Calculated properties

compound  space group  case  functional  remark  result  experimental value
NaLa(CO3)2  Pmc2_1, No. 26  -  r2SCAN meta-GGA  -  vib. entropy (50 K) 13 J/(mol K); vib. entropy (100 K) 52 J/(mol K); vib. entropy (200 K) 129 J/(mol K); vib. entropy (298 K) 188 J/(mol K); vib. entropy (600 K) 317 J/(mol K); vib. entropy (1000 K) 430 J/(mol K)  -
SrZn2Ga2  I4/mmm  -  r2SCAN meta-GGA  -  energy above the ground-state hull 38 meV/atom; atomization energy per atom 2.46 eV/atom; density of states at the Fermi energy 0.35 per eV per atom; band-structure Sommerfeld coefficient γ_band 4.20 mJ/(mol K²); crystal density 5.89 g cm⁻³  -
Au5Zn3  Immm, No. 71  -  r2SCAN meta-GGA  -  energy above the ground-state hull 19 meV/atom; atomization energy per atom 2.86 eV/atom; density of states at the Fermi energy 0.27 per eV per atom; band-structure Sommerfeld coefficient γ_band 5.12 mJ/(mol K²); crystal density 15.15 g cm⁻³; formation energy with SOC -0.180 eV/atom  -
Mn2ZnC  R-3m  -  r2SCAN meta-GGA  -  energy above the ground-state hull 28 meV/atom; atomization energy per atom 3.96 eV/atom; density of states at the Fermi energy 0.48 per eV per atom; band-structure Sommerfeld coefficient γ_band 4.48 mJ/(mol K²); crystal density 6.88 g cm⁻³  -
Sc8RhGa3  P6_3mc, No. 186  -  r2SCAN meta-GGA  -  energy above the ground-state hull 0.0 meV/atom; atomization energy per atom 4.46 eV/atom; density of states at the Fermi energy 0.14 per eV per atom; band-structure Sommerfeld coefficient γ_band 4.0 mJ/(mol K²); crystal density 4.55 g cm⁻³  -
Cu9Ga4 with 3 of 16 Ga atoms replaced by Pb  -  -  r2SCAN meta-GGA  it fails the test of stability  (V_compound − V_elements)/V_elements -9.42 %; formation energy -0.0406 eV/atom; energy relative to the lowest-energy decomposition products 0.055 eV/atom  -
Li3LuO3  R-3, No. 148  -  harmonic phonons in HSE06 (as a correction to r²SCAN's)  -  phonon entropy at 298 K calculated with the HSE06 hybrid functional 116.9 J/(mol K); heat capacity at 298 K in the harmonic approximation (HSE06) 130.9 J/(mol K); first phononic band gap edge ratio ω_top/ω_bottom from HSE06 (1 when there is no gap) 1.22; ω_max(Γ) (HSE06, no LO-TO splitting) 610 1/cm; largest imaginary phonon frequency (HSE06, given as negative, 0 if none) 0 1/cm; lowest zone-center optical phonon frequency (HSE06, imaginary shown as negative) 112 1/cm  -
Hf2ZrCo  Cmcm, No. 63  -  r2SCAN meta-GGA  -  energy above the ground-state hull 68 meV/atom; atomization energy per atom 5.93 eV/atom; density of states at the Fermi energy 1.10 per eV per atom; band-structure Sommerfeld coefficient γ_band 10.32 mJ/(mol K²); crystal density 10.82 g cm⁻³; formation energy with SOC -0.156 eV/atom  -
TaMo3S7Se  Cm  -  PBEsol+DMFT  -  γel 6.36 mJ/(mol K²)  -
VCrW6  Pmmn, No. 59  2:2 superlattice  PBEsol+DMFT  -  γel 10.352 mJ/(mol K²)  -
CsInNpSe3  P2_1/m, No. 11  -  r²SCAN+rVV10  -  energy above the ground-state hull 58 meV/atom; atomization energy per atom 4.12 eV/atom; density of states at the Fermi energy 0.28 per eV per atom; band-structure Sommerfeld coefficient γ_band 4.02 mJ/(mol K²); crystal density 5.84 g cm⁻³; formation energy with SOC -1.354 eV/atom  -
Ca2LaPt2PdGe3  Amm2, No. 38  at the lattice parameters of Ca2LaPt2PdSn3  PBEsol+DMFT  -  γel 11.502 mJ/(mol K²)  -
Mg6Cu7  R-3m, No. 166  -  r2SCAN meta-GGA  -  energy above the ground-state hull 16 meV/atom; atomization energy per atom 2.98 eV/atom; density of states at the Fermi energy 0.36 per eV per atom; band-structure Sommerfeld coefficient γ_band 11.2 mJ/(mol K²); crystal density 4.99 g cm⁻³  -
RbKAl2Ta2O6F6  Imm2, No. 44  element: K  a learned potential, harmonic, on a structure that the potential relaxed and DFT didn't  -  upper-to-lower edge frequency ratio of the lowest phonon band gap (machine-learning potential, 1 if no gap) 1.09; vibrational zero-point energy calculated with a machine learning force field 65.1 meV/atom; vibrational entropy at 298 K by a learned potential 414 J/(mol K); K phonon band center (MLIP) 63 1/cm; 1D u_rms (K, 298 K, ML potential) 0.317 Å  -
Ba3Cu11  Immm  -  r2SCAN meta-GGA  -  energy above the ground-state hull 43 meV/atom; atomization energy per atom 3.48 eV/atom; density of states at the Fermi energy 0.40 per eV per atom; band-structure Sommerfeld coefficient γ_band 13.0 mJ/(mol K²); crystal density 6.82 g cm⁻³  -
MgSb2O6  P42/mnm  element: O  harmonic phonons in HSE06 (as a correction to r²SCAN's)  -  first phononic band gap edge ratio ω_top/ω_bottom from HSE06 (1 when there is no gap) 1.06; HSE06 zero-point energy 78.4 meV/atom; phonon entropy at 298 K calculated with the HSE06 hybrid functional 136.8 J/(mol K); heat capacity at 298 K in the harmonic approximation (HSE06) 158.4 J/(mol K); average O phonon frequency (HSE06) 494 1/cm; average O force constant calculated with the HSE06 hybrid functional 265 N/m  standard entropy = 139.3 J/(mol K) (bystromite (tetragonal), powder, 298 K, relaxation calorimetry)
TiTaNiGa5  P4/mmm, No. 123  -  PBEsol+DMFT  -  γel 24.816 mJ/(mol K²)  -
Ca4Co4SiGeN2  C2/m, No. 12  -  PBEsol+DMFT  -  γel 23.34 mJ/(mol K²)  -
antiperovskite Sc3BIn  Pm-3m  -  DFT (PBEsol)  -  mean linear expansion coefficient α at 300 K 9.013 ×10⁻⁶ K⁻¹; Grüneisen constant γ at 300 K 1.181; CP(T = 300 K) 114.85 J/(mol K); entropy (298.15 K) 153.25 J/(mol K)  -
Al2SnTe  I-42d, No. 122  -  r²SCAN+rVV10  -  heat capacity at constant volume (50 K) 33.6 J/(mol K); heat capacity at constant volume (100 K) 59.2 J/(mol K); heat capacity at constant volume (200 K) 84.0 J/(mol K); heat capacity at constant volume (298 K) 92.0 J/(mol K); heat capacity at constant volume (600 K) 97.6 J/(mol K); heat capacity at constant volume (1000 K) 99.2 J/(mol K)  -
NiCu2Au  I4/mmm  -  r2SCAN meta-GGA  -  energy above the ground-state hull 55 meV/atom; atomization energy per atom 3.95 eV/atom; density of states at the Fermi energy 0.48 per eV per atom; band-structure Sommerfeld coefficient γ_band 4.56 mJ/(mol K²); crystal density 12.51 g cm⁻³; formation energy with SOC 0.004 eV/atom  -
SrSnTeO6  P312, No. 149  -  r2SCAN meta-GGA  -  heat capacity at constant volume (50 K) 29.7 J/(mol K); heat capacity at constant volume (100 K) 70.2 J/(mol K); heat capacity at constant volume (200 K) 130.5 J/(mol K); heat capacity at constant volume (298 K) 166.5 J/(mol K); heat capacity at constant volume (600 K) 206.1 J/(mol K); heat capacity at constant volume (1000 K) 217.8 J/(mol K)  -
Ti  Ibam  -  r2SCAN meta-GGA  -  energy above the ground-state hull 12 meV/atom; atomization energy per atom 4.68 eV/atom; density of states at the Fermi energy 1.00 per eV per atom; band-structure Sommerfeld coefficient γ_band 2.35 mJ/(mol K²); crystal density 4.60 g cm⁻³  Ti (P63/mmc): cohesive energy = 471 kJ/mol, or 4.88 eV per atom (heat of sublimation); Ti (phase not stated): Sommerfeld coefficient = 3.36 mJ/(mol K²) (normal state, high-purity sample, low-temperature calorimetry); Ti (α, hexagonal, P63/mmc): density = 4.5 g/cm³
V2MnB2  P4/mbm, No. 127  -  r2SCAN meta-GGA  -  energy above the ground-state hull 47 meV/atom; atomization energy per atom 5.68 eV/atom; density of states at the Fermi energy 0.57 per eV per atom; band-structure Sommerfeld coefficient γ_band 6.70 mJ/(mol K²); crystal density 6.43 g cm⁻³  -